Computed values

GaP(110) [F$\bar{4}$3m] covered by BeF$_2$(10$\bar{1}$1) [P3$_1$21] by r²SCAN+rVV10 with HSE06 band edges -> ΔE$_v$ (film relative to the substrate) -6.36 eV, ΔE$_c$ (film relative to the substrate) 2.49 eV
As4O6 (Fd-3m) by HSE06 -> calculated E$_{gap}$ 5.40 eV; vs experimental value: band gap 4.0 eV (senarmontite type)
La2Cu3AgGa4 (P-4m2) by r2SCAN -> shear modulus μ 36.7 GPa, Young's modulus (Y) 97.0 GPa, Poisson's ratio 0.32, ρ 7.48 g/cm3, bulk modulus 90.6 GPa, universal elastic anisotropy index 0.77
ScCeSi (I4/mmm, No. 139) by r2SCAN -> ε$_1$ at 633 nm 3.0, imaginary part of the dielectric function at 633 nm 18
Sn$_4$AuAg (I$\bar{4}$m2, No. 119) by r2SCAN -> optical absorption per unit volume of a small spherical particle in water between 400 and 700 nm 6.4 μm²/μm³, optical absorption per unit volume of a small spherical particle in water between 700 and 1350 nm 1.4 μm²/μm³
Ba2IrPdAl4 (Amm2) by r2SCAN -> mean atomic volume 24.4 Å3/atom
Sn$_2$CoY (Cmcm, No. 63) by r2SCAN -> electronic density of states N(E$_F$) with SO coupling 0.40 per eV per atom
Mn2FePdCo2 (P4mm) by r²SCAN+rVV10 -> mean density of states in a window of roughly ±0.4 eV centred on E$_F$ 0.417 states/eV per atom, spin polarization near the Fermi level 5.83 %, maximum atom-resolved spin moment 3.754 Bohr magnetons
Sr$_3$GeTe$_4$ (Pmn2$_1$, No. 31) by r²SCAN+rVV10 shifted to the HSE06 gap -> refractive index in the long-wavelength limit 2.64, ε$_∞$ 6.99, refractive index at 589 nm 3.02, Δn(λ → ∞) 0.097, birefringence at a wavelength of 589 nm 0.079, photon energy at which the direct absorption coefficient reaches 1 μm⁻¹ 2.33 eV
PdV3S6 (P-1) by r2SCAN -> Bader partial charge averaged over Pd sites 0.50 e, Bader partial charge averaged over V sites 1.54 e, Bader partial charge averaged over S sites -0.85 e
Na4Pu3VS8 (R-3m) by r2SCAN -> ΔH$_f$ -1.76 eV per atom
Ni$_3$Sc$_2$B$_6$ (Cmmm, No. 65) by r2SCAN -> density of states at the Fermi level 0.40 per eV per atom
ordered Ba$_{0.5}$Sr$_{0.5}$TiO$_3$ (P4/mmm, No. 123) by PBEsol -> CBM effective mass 0.55 mₑ
PbLi$_2$GeS$_4$ (I$\bar{4}$2m, No. 121) by HSE06 -> calculated E$_{gap}$ 3.05 eV; vs experimental value: band gap 2.41 eV
In$_2$Ni$_8$Sb (C2/m, No. 12) by r2SCAN -> electronic density of states N(E$_F$) with SO coupling 0.82 per eV per atom
TiBr$_2$I$_2$ (Cmmm, No. 65), strained +3.6% in shear between [001] and [100] by vdW-DF2 (remark: doubtful: the gap is so narrow that the bands may be inverted) -> CBM effective mass 0.52 mₑ
Au$_2$Er$_7$Te$_2$ (C2/m, No. 12) by r2SCAN -> Bader partial charge averaged over Er sites 1.24 e, Bader partial charge averaged over Au sites -2.72 e, Bader partial charge averaged over Te sites -1.62 e
Mo$_{14}$VZr (Cmmm, No. 65) by r2SCAN -> mean atomic volume 15.8 Å3/atom
Cs4SiS4 (P42/nmc) by r²SCAN+rVV10 -> electron density-of-states effective mass 1.0 mₑ, effective density of states in the conduction band at 300 K 2.6e+19 per cm³, energy separation between the two lowest conduction bands 0.08 eV, effective hole mass 2.3 mₑ, DOS effective mass m*$_{DOS}$ (holes) 6.3 mₑ, effective density of states in the valence band at 300 K 3.9e+20 per cm³
Al$_2$Ba$_3$P$_4$ (C2/c, No. 15), temp. 300 K by r²SCAN+rVV10 -> median phonon MFP for thermal transport 57 nm, median group speed of heat-conducting phonon modes 2.3 km s⁻¹, median τ of heat-carrying phonons 20 ps
Bi3SiS6 (Cmc21) by r²SCAN+rVV10 -> ΔH$_f$ -0.43 eV per atom
ordered Mn$_3$Ge$_{0.5}$Si$_{0.5}$ (P4/mmm, No. 123) by r2SCAN -> shear modulus μ 75.0 GPa, Young's modulus (Y) 175 GPa, Poisson's ratio 0.17, ρ 6.74 g/cm3, bulk modulus 87.5 GPa, universal elastic anisotropy index 0.57
Ti4NiZn5 (P4/mmm) by r2SCAN -> site-resolved magnetic moment (Ni) 0.14 Bohr magnetons
Sr2CaRuO6 (Fm-3m) by r2SCAN -> calculated E$_{gap}$ 0.00 eV